Compound; Space group; System; Method; Remark; Result; measured
KSbSe₂; P1̄, #2; using the r2SCAN-rVV10 relaxed structure; r2SCAN+rVV10 with independent particles and HSE06's gap, where absorption reaches 1 per μm; -; calculated optical gap 2.17 eV; -
LiThPdIn; F4̄3m, #216; -; r2SCAN; -; mean electron mass 0.42 electron masses; -
TiPtS₂Se₂; P3̄m1, #164; -; HSE06+D3(BJ); doubtful; calculated smallest direct gap 0.456 eV; -
Ba₂Pd₆CuGe; C2/m, #12; -; r2SCAN; -; calculated band gap 0.00 eV; -
amorphous aluminum hafnium oxide (Al₀.₇₁Hf₀.₂₉O₁.₆₄₅); -; -; r2SCAN+rVV10; "a learned potential made the glass; this method failed its lab check; its conductivities tend to be low"; "Allen-Feldman thermal conductivity at 300 K 1.03 W/(m K); thermal diffusivity at 300 K 0.411 mm²/s"; -
LaPd₄S₂; P4₂/mnm, #136; -; r2SCAN; -; "reflectance (450 nm) 44 %; reflectance (550 nm) 47 %; reflectance (633 nm) 51 %; reflectance (650 nm) 51 %"; -
Pd₅AgS; P4/mmm, #123; -; HSE06; -; energy of formation -0.23 eV per atom; -
CuAsSe; P-3m1; -; r2SCAN; -; volume 21.5 Å³ per atom; CuAsSe (Pbcn): volume = 21.29 Å³/atom (diffraction)
double half-Heusler Ti₂Ni₂InSb; -; -; r2SCAN + spin-orbit coupling; The undoped crystal's own electrons and holes change the coefficient by 10 μV/K or more up to 10¹⁹ per cm³ at 600 K and up to 10²⁰ at 900 K, and the second set's often at heavier doping and lower temperature too. Those values, of which some even have their sign reversed, hang on the gap, and on giving electrons and holes the same relaxation time. HSE06 gives these bands a gap of 0.60 eV; "undoped conductivity over relaxation time (a, 300 K) 0.00023 ×10¹⁸ per Ω m s; undoped conductivity over relaxation time (a, 600 K) 0.11 ×10¹⁸ per Ω m s; undoped conductivity over relaxation time (a, 900 K) 1.0 ×10¹⁸ per Ω m s; undoped conductivity over relaxation time (c, 300 K) 0.00024 ×10¹⁸ per Ω m s; undoped conductivity over relaxation time (c, 600 K) 0.11 ×10¹⁸ per Ω m s; undoped conductivity over relaxation time (c, 900 K) 1.0 ×10¹⁸ per Ω m s"; -
AuInGa; F4̄3m, #216; 197Au Mössbauer spectrum; r2SCAN; -; quadrupole splitting (Au) 0.00 mm/s; -
CrRh; C2/m; -; r2SCAN; -; "mean Bader basin volume (Cr) 10.9 Å³; mean Bader basin volume (Rh) 16.3 Å³"; -
NaGdTeS; R3m, #160; -; r2SCAN+rVV10; -; "energy above hull 36 meV/atom; cohesive energy 4.54 eV/atom; density 5.24 g/cm³; formation energy with spin-orbit coupling -1.789 eV/atom"; -
Hg₂Cd₃Se₄Te; Imm2, #44; with the lattice vectors of Hg₂Zn₃Se₄Te; HSE06; -; calculated band gap 0.80 eV; -
Ca₃La₃Pt₄; Amm2, #38; -; r2SCAN; -; electrons outside the atoms per formula unit 0.23; -
LaBrI₂; Cmcm, #63; -; HSE06+D3; -; volume 38.2 Å³ per atom; -
Nb₅Ni₄P₄; I4/m, #87; -; r2SCAN; -; "nearest neighbours (Ni–P) 2.20 Å; nearest neighbours (Nb–P) 2.58 Å"; -